DFT results

Formula, Symmetry, Case, measured, Theory, Remark, Result
PdCuZn₆, #166, -, -, r²SCAN, -, wavelength (dip in reflectance) 660 nm; reflectance (dip in reflectance) 54 %
Ba4Sn2Bi5, P2/m, -, -, r²SCAN, -, magnetic moment 0.00 μB/atom
YTa₄C₄, #87, -, -, r²SCAN, -, field gradient Vzz (Y) 13.6 ×10²¹ V/m²; field gradient's asymmetry (Y) 0.00; field gradient Vzz (Ta) 18.0 ×10²¹ V/m²; field gradient's asymmetry (Ta) 0.63; quadrupole coupling size (Ta) 1383 MHz; highest NQR line (Ta) 284 MHz
NaAg2SbCl8, P-1, -, -, r2SCAN+rVV10 shifted to the HSE06 gap, -, calculated onset above band gap 0.06 eV; onset of direct absorption at 10 per μm 1.73 eV; direct absorption at 589 nm 4.0 per μm; efficiency of an ideal solar cell 0.5 μm thick by direct absorption 29.5 %
La₈AsSe₃S₄, #166, -, -, r²SCAN, -, plasma energy 3.3 eV; root mean square Fermi speed 0.50 ×10⁶ m/s; coupling weighted logarithmic mean phonon energy 14 meV; coupling weighted root mean square phonon energy 16 meV; lambda times mean square phonon energy 85 meV²; phonon energy below which half of lambda lies 12 meV
Pr₂MoB₂O₉, #2, "substitutional fluorine on the oxygen site (FO), Wyck. 2i, x/a = 0.36, y/b = 0.06, z/c = 0.38", -, r2SCAN with HSE06 band edges, further charges may be stable; 4f levels left out, transition level above valence band (+1/0) 3.33 eV; transition level below conduction band (+1/0) 1.41 eV
a-Al₂MgO₄, -, "substitutional boron on the aluminum site (BAl), averaged over sites", -, HSE06, this method failed its lab check; a learned potential made the glass; often metastable; the carrier often lies away from the defect, transition level above valence band (0/-1) 5.50 eV; transition level below conduction band (0/-1) -0.32 eV
Sr₂VO(PO₄)₂, #9, "(101̄)-oriented surface, terminated by 2 O, with 2 O and Sr₂VOP₂ beneath, from the bulk band edges", -, r2SCAN+U, -, surface electron affinity 4.34 eV
YFeAl₄, #51, -, -, PET-OMat-S (machine-learned potential), -, volume 17.2 Å³/atom
Ce₂Ni₃ZnSi₄, #115, -, -, r²SCAN, -, formation energy -0.76 eV/atom
Cs₂KRhF₆, #225, -, -, r²SCAN, -, isochoric specific heat at 298 K 0.424 J/(g K)
ML Bi₂Se₃/VS₂, -, -, -, r2SCAN+rVV10, -, unrelaxed work of separation 0.273 J/m²; spacing 3.24 Å; work function of the contact 5.66 eV
Pd3As2, Ibam, -, -, r²SCAN, -, field gradient Vzz (As) 7.35 ×10²¹ V/m²; field gradient's asymmetry (As) 0.46; quadrupole coupling size (As) 55.3 MHz; highest NQR line (As) 28.6 MHz
C₂₆H₁₀F₂N₄S₂, #2, external pressure of 1 GPa, "C26H10F2N4S2 (P-1): a = 7.161, b = 7.949, c = 9.108 Å (on the paper's own axes)", HSE06+D3, -, lattice constant a 6.968 Å; lattice constant b 7.695 Å; lattice constant c 8.914 Å; density 1.693 g/cm³; mean distance to the nearest neighbour 1.216 Å; shortest distance from H to its first shell of neighbours 1.078 Å
Mg3NiPd2, P4/mmm, -, -, PBEsol+DMFT, -, largest lasting moment of a d shell in the paramagnet 0.072 μB; largest instantaneous moment of a d shell 0.843 μB; mass enhancement of the quasiparticles 1.116
"Fm3̄m NaBr(100)/Pnma LaAsTe(100) junction, fit 2", -, -, -, r2SCAN+rVV10, -, work of separation 0.595 J/m²; shortest distance across 2.99 Å; interface dipole 1.27 eV
terbium chromate(V) (TbCrO₄), #98, -, -, r2SCAN+U, without LO-TO splitting, highest zone-center phonon 897 cm-1
NdDyCr₂O₈, #22, -, -, HSE06, 4f moments left out, sizes of the largest moments within atomic spheres (Cr) 0.79 μB
W₂Co₃Si, #194, -, -, r²SCAN, -, field gradient Vzz (W) -16.9 ×10²¹ V/m²; field gradient's asymmetry (W) 0.00; field gradient Vzz (Co) -2.95 ×10²¹ V/m²; field gradient's asymmetry (Co) 0.01; quadrupole coupling size (Co) 30.0 MHz; highest NQR line (Co) 6.42 MHz
Nb₆WSn, #200, -, -, r²SCAN, -, absorption of a small sphere in water (400 to 700 nm) 12 μm²/μm³; absorption of a small sphere in water (700 to 1350 nm) 2.9 μm²/μm³
Lu₂Ti₄O₁₁, #15, -, -, GW (G0W0@r2SCAN), -, calculated band gap 5.08 eV
InAlPSb, R3m, "(11-20) surface, 6.3 Å film", -, PBEsol, -, surface energy 0.47 J/m2
GaAs₀.₈₁₂₅P₀.₁₈₇₅/In₀.₂₅Ga₀.₇₅P heterojunction on a (110) GaAs₀.₈₁₂₅P₀.₁₈₇₅ substrate, -, -, -, HSE06 with spin–orbit coupling, -, electron barrier from the first layer into the second 0.131 eV; hole barrier from the first layer into the second 0.363 eV; calculated first layer's gap 1.554 eV; calculated second layer's gap 2.048 eV
a-GeSeS (atomic ratio Ge:Se:S = 32:44:24), -, -, -, r2SCAN+rVV10, a learned potential made the glass; its conductivities tend to be high, Cahill-Pohl minimum thermal conductivity at 300 K 0.29 W/(m K); Cahill-Pohl minimum thermal conductivity at high temperature 0.29 W/(m K); longitudinal speed of sound 2.37 km/s; transverse speed of sound 1.31 km/s